Computed values

According to r2SCAN+rVV10, Cu-site Fe (9-fold site) in Cu4Sc3Sn2 (P31m) (1 out of 12) has a density of states within about 0.4 eV of the Fermi level of 0.571 states/eV per atom, a spin polarisation near the Fermi level of -5.22 %, a net spin moment of the cell of 2.857 μB and a largest spin moment on one atom of 2.909 μB. At the HISS level, PtTi (P4/mmm) shows a density of states within about 0.4 eV of the Fermi level of 0.707 states/eV per atom. According to DFT-PBEsol, neutral antisite Zn on the Na sublattice in sodium zinc antimonide (NaZnSb) (P4/nmm) (biaxial ε_∥ = -1.5% on (001), 24 atoms/cell) has a density of states within about 0.4 eV of the Fermi level of 0.192 states/eV per atom. According to DFT (r2SCAN), WC-type molybdenum mononitride (P-6m2) has a density of states within about 0.4 eV of the Fermi level of 0.548 states/eV per atom. According to r2SCAN+D3(BJ), a neutral Ba vacancy (site 2 of 2) in Ba3CaO9Sn2 (P-3m1) (30-site supercell) has a density of states within about 0.4 eV of the Fermi level of 0.968 states/eV per atom. At the optB86b-vdW level, AlAs2GaPt10 (I4/mmm) (lattice fixed to that of Ni10AlGaAs2) shows a density of states within about 0.4 eV of the Fermi level of 0.126 states/eV per atom. According to DFT (r2SCAN), NiReSn (P-43m) has a density of states within about 0.4 eV of the Fermi level of 0.789 states/eV per atom, a spin polarisation near the Fermi level of 5.02 % and a largest spin moment on one atom of 1.061 μB. According to DFT (LDA), BiLa3NP (P2_1/m) has a density of states within about 0.4 eV of the Fermi level of 0.166 states/eV per atom. According to DFT-PBEsol, AsBiP4Y6 (C2/m) has a density of states within about 0.4 eV of the Fermi level of 0.165 states/eV per atom. At the hybrid DFT (HSE06) level, Cr3SnN (Pm-3m) shows a density of states within about 0.4 eV of the Fermi level of 0.405 states/eV per atom and a largest spin moment on one atom of 2.721 μB. At the DFT-PBEsol level, a neutral Ga self-interstitial in CoGa3Ge2La3 (P31m) (27-site supercell) shows a density of states within about 0.4 eV of the Fermi level of 0.534 states/eV per atom, a net spin moment of the cell of 0.000 μB and a largest spin moment on one atom of 0.000 μB. According to DFT (r2SCAN), CuIrW2 (Fmmm) has a density of states within about 0.4 eV of the Fermi level of 0.883 states/eV per atom. At the SOGGA level, Pt6ZnSb (P4/mmm) shows a density of states within about 0.4 eV of the Fermi level of 0.500 states/eV per atom. According to DFT (r2SCAN), Mo3Nb2 (Fmmm) has a density of states within about 0.4 eV of the Fermi level of 0.539 states/eV per atom and a highest zone-centre vibration of the computed cell of 257.0 cm⁻¹. As measured, V5S8 (C2/m) has an ordered moment of 1.5 μB (for V, neutron diffraction). According to DFT (r2SCAN), V5S8 (C2/m) has a density of states within about 0.4 eV of the Fermi level of 0.498 states/eV per atom, a spin polarisation near the Fermi level of 17.45 % and a largest spin moment on one atom of 1.701 μB. According to hybrid DFT (HSE06), Ni2SnZr2 (P4_2/mnm) has a density of states within about 0.4 eV of the Fermi level of 0.384 states/eV per atom. At the DFT (LDA) level, a neutral Al vacancy (5-fold site) in LaAl4 (I4/mmm) (25-atom cell) shows a density of states within about 0.4 eV of the Fermi level of 0.469 states/eV per atom. According to hybrid DFT (HSE06), a neutral Sn vacancy (site 1 of 2) in InSn3Ti12 (Pmmm) (32-site supercell) has a density of states within about 0.4 eV of the Fermi level of 1.148 states/eV per atom. According to hybrid DFT (HSE06), a neutral La self-interstitial in CLa5Se4 (I4) (40-site supercell) has a density of states within about 0.4 eV of the Fermi level of 0.373 states/eV per atom. At the AM05 level, a neutral Pd vacancy in In3Pd2Sc3 (P-62m) (24-site supercell) shows a density of states within about 0.4 eV of the Fermi level of 0.664 states/eV per atom. At the DFT (r2SCAN) level, YZn3 (Pnma) shows a density of states within about 0.4 eV of the Fermi level of 0.425 states/eV per atom. At the DFT-PBEsol level, a neutral Nb vacancy (site 2 of 2) in HfNb2O8Ti (Pmm2) (24-site supercell) shows a density of states within about 0.4 eV of the Fermi level of 0.487 states/eV per atom. At the DFT-PBEsol level, O-site N (5-fold site) in Ba2CuO6W (I4/mmm) (1 out of 24) (remark: doubtful: the moment doesn't fit the electron count, so bands are partly filled on this k-mesh) shows a density of states within about 0.4 eV of the Fermi level of 0.246 states/eV per atom, a spin polarisation near the Fermi level of -28.56 %, a net spin moment of the cell of 2.393 μB and a largest spin moment on one atom of 0.685 μB. At the DFT (LDA) level, Cr2TaNbC4 (Imma) (Imma order with 62% unlike pairs) (remark: not the ground state) shows a density of states within about 0.4 eV of the Fermi level of 0.701 states/eV per atom, a spin polarisation near the Fermi level of 34.06 % and a largest spin moment on one atom of 1.696 μB.